Calculated properties

Compound; Space group; System; expt.; Functional; Remark; Result
CaBi2O4; R-3m; sheet, 1 layer; -; r2SCAN+rVV10; -; calculated band gap 3.3 eV
RhPO₄ (rhodium phosphate); Imma; (120) surface; -; DFT (r2SCAN); -; surface energy 1.2 J/m2
HfTi₃Ni₃Si₅; Pm; -; -; r2SCAN+SOC; -; density of states within about 0.4 eV of the Fermi level 0.626 states/eV per atom
Ti₃Si; Pmmn; -; -; DFT (r2SCAN); -; "interband ε2 (3 eV) 17; interband ε2 (5 eV) 8.0"
As₂SeS₂; P2₁/c; -; -; r2SCAN+rVV10; -; bulk modulus 20 GPa
Ba₄AsSe₂; Cmcm; -; -; r2SCAN+rVV10; -; volume 39 Å³/atom
NaGaCl₄ (sodium tetrachlorogallate); P2₁2₁2₁; -; -; r2SCAN+rVV10 and r2SCAN; -; "electron Frohlich coupling 3.79; electron polaron binding 92 meV; electron polaron mass 1.3 m_e; mean longitudinal polar phonon 23 meV"
Ta₃N₅(110) with a hexagonal GaN(11-20) overlayer; -; -; -; r2SCAN+rVV10 with HSE06 band edges; -; "valence offset (film less substrate) 0.18 eV; conduction offset (film less substrate) 1.15 eV"
Hf2WN3; Immm; -; -; vdW-DF-C09; -; density of states within about 0.2 eV of the Fermi level 0.335 states/eV per atom
IrPS; P213; Si on P's site; -; r2SCAN+rVV10, against HSE06's band edges; -; "dopant acceptor level above the valence-band top 0.25 eV; defect's deepest level, from the nearer band edge 0.25 eV"
Li₂BeCl₄; Pnma; -; -; r2SCAN0; -; "calculated least direct gap 9.06 eV; density 2.10 g/cm³; energy above competing phases -11 meV/atom"
LaPtGeN; P4/nmm; -; -; DFT (r2SCAN); -; "resistivity from phonons at 300 K (in the basal plane) 59.83 μΩ cm; resistivity from phonons at 300 K (along c) 50.80 μΩ cm; electron-phonon coupling constant λ 0.483; electrons' mean free path at 300 K 4.370 nm"
Ag₂CuAlO₄; P2/m; -; -; r2SCAN+U; -; volume 11 Å³/atom
CaMnO₃ (calcium manganite); R-3; -; CaMnO3 (Pnma): optical gap = 1.55 eV (at room temperature, from the onset of optical conductivity); hybrid DFT (HSE06); -; calculated least direct gap 3.97 eV
chalcopyrite AgAlSe2; I-42d; (102) surface; -; DFT (r2SCAN); -; surface energy 0.5 J/m2
YFe₆Ga₆; Immm; -; -; DFT (r2SCAN); -; "mean on site force constant (Y) 144 N/m; mean on site force constant (Fe) 168 N/m; mean on site force constant (Ga) 111 N/m"
NbNi15Sn4; P4/mmm; -; -; DFT (r2SCAN); -; "colour CIELAB (L*) 82; colour CIELAB (a*) 2; colour CIELAB (b*) 7; colour CIELAB (C*) 7"
β-NaFeO2-type zinc germanium nitride; -; electrons in the conduction band; -; HSE06 + SOC; -; "highest power factor over relaxation time (300 K) 1.9 ×10¹⁰ W/(m K² s); highest power factor over relaxation time (600 K) 5.3 ×10¹⁰ W/(m K² s); highest power factor over relaxation time (900 K) 9.5 ×10¹⁰ W/(m K² s)"
C14 Laves phase TiCr₂; -; -; -; B3LYP; -; net moment 0.0 μB/atom
TiRe contact on β-Ga₂O₃(010); -; -; -; DFT (r2SCAN); -; interface energy -1.91 J/m²
La₃PdSi₂; Pnma; -; -; DFT (r2SCAN); -; states at the Fermi level 0.45 per eV per atom
Cs₂LiAl₃F₁₂; R-3m; Al-on-Li antisite defect (AlLi); -; r2SCAN with HSE06 band edges; further charges may be stable; emission width at 300 K (hole capture at charge 0) 0.90 eV
Ti₅V; Amm2; -; -; vdW-DF-C09; -; density of states within about 0.2 eV of the Fermi level 1.268 states/eV per atom
WO2(TeO3); Cc; electrons; -; r2SCAN + SOC; -; "highest power factor over relaxation time (300 K) 22 ×10¹⁰ W/(m K² s); highest power factor over relaxation time (600 K) 36 ×10¹⁰ W/(m K² s); highest power factor over relaxation time (900 K) 42 ×10¹⁰ W/(m K² s)"
fluorite-type strontium fluoride; -; -; -; DFT (r2SCAN); -; isochoric specific heat at 298 K 0.539 J/(g K)
Ti₄InSnC₂; P-6m2; -; -; hybrid DFT (HSE06); doubtful: it includes the strain energy of another functional's geometry; energy of formation -0.8 eV/atom
MnFeAl₃Si; P4₂/mnm; -; -; DFT (r2SCAN); -; energy of formation -0.2 eV/atom
Na₂CdSnBr₆; R3; -; -; r2SCAN + SOC; -; "valence spin splitting 6 meV; valence spin splitting coefficient α 0.12 eV Å; conduction spin splitting 0.00 meV; conduction spin splitting coefficient α 0.08 eV Å"
Ta₂C(0001) grown on GaGeTe(0001); -; -; -; r2SCAN+rVV10; this method failed a lab check: work of separation; work of separation 1.42 J/m²
Li₅AuO₄; C2/m; -; -; HSE06+BSE; -; binding energy of the lowest direct exciton 2.209 eV
D019 ZrNi3; P63/mmc; -; -; DFT (r2SCAN); -; highest phonon energy 33 meV
Cu5AgAl2; Pbam; -; -; DFT (r2SCAN); -; "unscreened plasma energy of free electrons 8.47 eV; least unscreened plasma energy over polarisations 8.29 eV; lowest plasmon 13.08 eV; plasmonic quality −ε1/ε2 at 633 nm 2.6; sunlight absorbed by an opaque piece 22 %; daylight through a 10 nm film 46 %"